[r²SCAN] sinnerite (Cu₆As₄S₉): average QTAIM atomic volume of Cu = 13.5 Å3, average QTAIM atomic volume of As = 19.7 Å3, average QTAIM atomic volume of S = 22.3 Å3
[PBEsol+DMFT] Ta₃Nb₂Fe (100) [Cmmm, orthorhombic], film thickness 9.0 Å: maximum long-time d-shell magnetic moment in the paramagnetic phase = 0.768 Bohr magnetons, maximum equal-time d-shell moment = 2.008 Bohr magnetons, mass enhancement factor = 1.329
[HSE] GaAl₂N₃ [Cc, monoclinic], N-on-Ga antisite defect (N_Ga): (−/2−) charge transition level above the VBM = 3.98 eV, (−/2−) charge transition level below the CBM = 0.58 eV
[r²SCAN+U] cubic perovskite KMnF3 [Pm-3m]: incompressibility = 69 GPa; vs experiment: bulk modulus 64.89 GPa (cubic perovskite, 298 K, adiabatic, from single-crystal elastic constants, ultrasonic pulse)
[PBEsol+DMFT] SrMo₂SiGeC [P4mm, tetragonal]: maximum long-time d-shell magnetic moment in the paramagnetic phase = 0.182 Bohr magnetons, maximum equal-time d-shell moment = 1.730 Bohr magnetons, mass enhancement factor = 1.155
[HSEsol] scheelite-type CaMoO4 [I41/a]: second-order elastic constant C33 = 134 GPa, second-order elastic constant C44 = 36.4 GPa, second-order elastic constant C66 = 45.4 GPa; vs experiment: C33 126.5 GPa (single crystal), C44 36.9 GPa (tetragonal 4/m, single crystal), C66 45.1 GPa (tetragonal, single crystal, 298 K)
[r²SCAN] TbCo₅P₃ [Pnma, orthorhombic]: net non-4f magnetic moment = 0.00 μB per formula unit
[GGA-PBEsol] CuGeF₄ [C2/c, monoclinic] (remark: doubtful: the gap is so narrow that the bands may be crossed or inverted): calculated energy gap = 0.03 eV
[HSE] Sr₂SnS₃ [Immm, orthorhombic]: calculated direct gap Eg^dir = 2.19 eV, calculated band-gap energy (incl. SOC) = 2.02 eV, calculated smallest direct gap including spin–orbit coupling (SOC) = 2.12 eV
[r²SCAN] AgPdTe₂ [Pmma, orthorhombic]: elastic constant C11 = 110 GPa, elastic constant C12 = 62.2 GPa, elastic constant C13 = 57.8 GPa, elastic constant C22 = 111 GPa, elastic constant C23 = 72.2 GPa, elastic constant C33 = 107 GPa
[r²SCAN] Ca₂Ni₄InAs₃ [P4̄m2, tetragonal]: Fermi-level DOS projected onto Ca 3d orbitals (per eV per Ca atom) = 0.34, Fermi-level DOS projected onto Ni 3d orbitals (per eV per Ni atom) = 0.79, Fermi-level DOS projected onto In 5s orbitals (per eV per In atom) = 0.087, Fermi-level DOS projected onto In 5p orbitals (per eV per In atom) = 0.34, Fermi-level DOS projected onto As 4s orbitals (per eV per As atom) = 0.048, Fermi-level DOS projected onto As 4p orbitals (per eV per As atom) = 0.44
[r²SCAN+rVV10] SnO2 [P-3m1]: ρ = 6.34 g cm⁻³, energy above the convex hull of competing phases = 240 meV atom⁻¹, E_coh = 4.77 eV atom⁻¹; vs experiment: SnO2 (P42/mnm): cohesive energy 4.76 eV per atom (heats of formation); SnO2 (rutile, P42/mnm): density 6.85 g/cm³
[GLLB-SC] BaAl2O4 [Ama2], +2% biaxial strain in the (001) plane, other dimensions held: calculated energy gap = 7.56 eV; vs experiment: BaAl2O4 (P63): optical gap 6.5 eV (roughly, at 10 K, by ultraviolet excitation spectroscopy, on a powder)
[r²SCAN] Zr₁₀Ge₆C [P3̄1m, trigonal]: ΔEf = -0.94 eV atom⁻¹
[r²SCAN] Eu5(BO3)3Cl [C2221]: average electron effective mass = 0.73 mₑ
[r²SCAN] Au₆GaSn [R3̄, rhombohedral] (remark: metallic, and in good metals electrons carry most of the heat): K/G = 5.94, longitudinal sound velocity = 2.92 km/s, speed of sound (transverse waves) = 1.08 km/s, mean sound velocity vm = 1.23 km/s, Debye temperature = 138 K, minimum lattice contribution to the thermal conductivity = 0.40 W/(m·K)